* Cd3O(OH)4 [P-3m1, #164]: r2SCAN+rVV10 enthalpy of formation -1.19 eV per atom
* crystal of InSe grown at anion share 0.7 and a temperature of 650 °C, with magnesium doping of 10^17.2 per cm³: VASP (PBEsol with hybrid band edges) log₁₀ of the hole density in cm⁻³ 0.7613
* ilmenite CdTiO3 [R-3, #148]: HSEsol calculated band gap 4.57 eV; vs lab value: CdTiO3 (R-3): band gap = 4.03 eV (film, 174.85 nm, UV-Vis transmission)
* GaAlNP [P3m1], +2.4% uniaxial strain along [11-20]: DFT-LDA min. optical phonon freq. at Γ (imag. as negative) 111.0 cm^-1
* YB9 [P-3m1], no spin: r2SCAN meta-GGA crystallographic density D_x 3.55 g cm⁻³, E_coh 6.21 eV per atom, N(E_F) 0.141 per eV per atom
* Pt2Si [I4/mmm], -0.5% biaxial strain in the (001) plane: DFT (PBEsol) lattice strain Δd/d_0 of the (001) planes 0.590 %
* SrLaCr2As4 [P21/m, #11]: DFT (PBE) crystallographic density D_x 5.93 g cm⁻³, decomposition energy (negative if stable) 61 meV per atom, E_coh 3.95 eV per atom, N(E_F) 0.47 per eV per atom
* KCdSb [P4/nmm, #129], -0.75% strain applied along the [110] axis: r2SCAN meta-GGA a 4.811 Å, unit-cell edge length c 8.310 Å, crystallographic density D_x 4.718 g cm⁻³, mean nearest-neighbour (NN) spacing 3.169 Å, minimum first-shell distance around Sb 2.974 Å, maximum first-shell Sb–neighbour separation r_max 2.974 Å; vs lab value: unstrained KCdSb (tetragonal, P4/nmm): a = 4.778, c = 8.277 Å (powder XRD)
* LiF [Fm-3m]: DFT (PBE) (remark: doubtful) reciprocal of the direction-averaged inverse hole effective mass 2.385 m₀
* NaErP2S6 [P-1, #2]: r2SCAN meta-GGA crystallographic density D_x 3.30 g cm⁻³, decomposition energy (negative if stable) -30 meV per atom
* Cd(IO3)2 [P212121]: r2SCAN, of the electrons alone, at long wavelengths optical birefringence 0.055, optical refractive index 2.000
* Ta2MoN3 [P-6m2, #187]: r2SCAN meta-GGA density of electronic states g(E) within roughly 0.2 eV on either side of the Fermi level 0.375 states/eV per atom, polycrystalline shear modulus in the Voigt-Reuss-Hill approximation 205.6 GPa, aggregate Young's modulus Y (VRH) 517.7 GPa, c11 637.8 GPa, c12 183.1 GPa, c13 211.7 GPa
* ZnZrN2 [P3m1, #156]: r2SCAN+D4 magnetization M 0.00 μB/atom
* Nb2CoRhB2 [P21/m, #11]: r2SCAN meta-GGA crystallographic density D_x 8.83 g cm⁻³, E_coh 6.46 eV per atom, N(E_F) 0.69 per eV per atom
* CsOH [Pnma, #62]: r2SCAN meta-GGA crystallographic density D_x 4.47 g cm⁻³, decomposition energy (negative if stable) -166 meV per atom, E_coh 3.36 eV per atom
* La2OsI2 [P-3m1]: r2SCAN+rVV10 enthalpy of formation -0.90 eV per atom
* CrUO5(SeO4) [P-1, #2]: r2SCAN+rVV10 crystallographic density D_x 4.71 g cm⁻³, decomposition energy (negative if stable) 40 meV per atom, E_coh 5.01 eV per atom
* cubic BN, (001) in-plane biaxial strain of +2%, no out-of-plane cell relaxation: GW (G0W0@PBE) calculated E_g (direct) 10.61 eV; vs lab value: BN (hexagonal (layered), P63/mmc): smallest direct gap = 6.42 eV (film, 300 K, photocurrent excitation spectroscopy)
* fcc Pt, under +2.4% shear between [110] and [001]: DFT (PBEsol) resistivity ρ at 300 K 8.1 uOhm cm; vs lab value: unstrained Pt (face-centered cubic, Fm-3m): resistivity = 10.6 μΩ cm
* wurtzite AlN [P63mc], -2.25% uniaxial strain along [11-20]: GW (G0W0@PBEsol) calculated band gap 5.96 eV; vs lab value: unstrained AlN (hexagonal, P63mc): band gap = 6.28 eV (0 K)
* NaCl-type ThS: r2SCAN meta-GGA crystallographic density D_x 9.36 g cm⁻³, decomposition energy (negative if stable) -126 meV per atom, E_coh 6.49 eV per atom, N(E_F) 0.63 per eV per atom; vs lab value: density = 9.56 g/cm³ (given as specific gravity), cohesive energy = 6.55 eV per atom (heat of atomization)
* Ta2Se [P4/nmm]: r2SCAN+rVV10 interlayer sliding barrier 7.86 meV/Å^2
* GdRh5H4 [P1, #1]: r2SCAN meta-GGA K_0 162 GPa
* MoS2 incorporating 10% WS2 and 10^20.2 tantalum atoms per cm³, grown at 1100 °C with anion share 0.75 under a hydrogen pressure of 10^−2 bar and subsequently heat-treated at 500 °C: HSE06 with charged-cell correction (remark: hydrogen from H2 or its compound with the anion, whichever gives it the lower chemical potential) acceptor transition level relative to the VBM 0.176 eV